Task: estimate the r²SCAN result for MnF2 (space group Pa-3).
Answer: compression modulus 106 GPa
Experimentally, MnF2 (P42/mnm) has a bulk modulus of 88.3 GPa (single crystal, Voigt-Reuss-Hill average of measured single-crystal constants).

Q: What does optB88-vdW give for C15 ZrCr2 (space group Fd-3m)?
A: The compression modulus is 184 GPa.
As measured, it has a bulk modulus of 162 GPa (C15).

Q: What does r²SCAN give for Ni₆RhZn₃Ga₂ (space group P1)?
A: The compression modulus is 185 GPa.

Q: What does r²SCAN give for Sr₂Ru₂CP₂ (space group C2/m)?
A: The compression modulus is 90 GPa.

Q: What does PBEsol give for CsRb₃S₂ (space group P4̄m2)?
A: The compression modulus is 17 GPa.

Task: estimate the PBEsol result for CsRbLa₂O₄ (space group P6̄m2).
Answer: compression modulus 71 GPa

Task: estimate the SevenNet-l3i5 (machine-learned potential) result for NaYZn₂Ga₂ (space group P3̄m1).
Answer: compression modulus 33 GPa

Q: What does r²SCAN give for TaGe₂ (space group P4/nmm)?
A: The compression modulus is 157 GPa.

Task: estimate the r²SCAN result for Mo2Mn4Zn5Al2B2 (space group Cmmm).
Answer: compression modulus 125 GPa

Q: What does r²SCAN+rVV10 give for CaAs2P (space group P-1)?
A: The compression modulus is 52 GPa.

Q: What does r²SCAN give for SrCu₂Si (space group R3̄m)?
A: The compression modulus is 70 GPa.

Q: What does r²SCAN give for YAu₂Ga₂ (space group I4/mmm)?
A: The compression modulus is 107 GPa.

Task: estimate the r²SCAN+rVV10 result for MgZn2Te3 (space group Cc).
Answer: compression modulus 47 GPa

Q: What does r²SCAN give for MgRh₆Ir (space group Fm3̄m)?
A: The compression modulus is 256 GPa.

Q: What does r²SCAN give for Fe₅Pt₂ (space group C2/m)?
A: The compression modulus is 197 GPa.

Q: What does r²SCAN give for Ti₄Al₂CO (space group P3̄m1)?
A: The compression modulus is 155 GPa.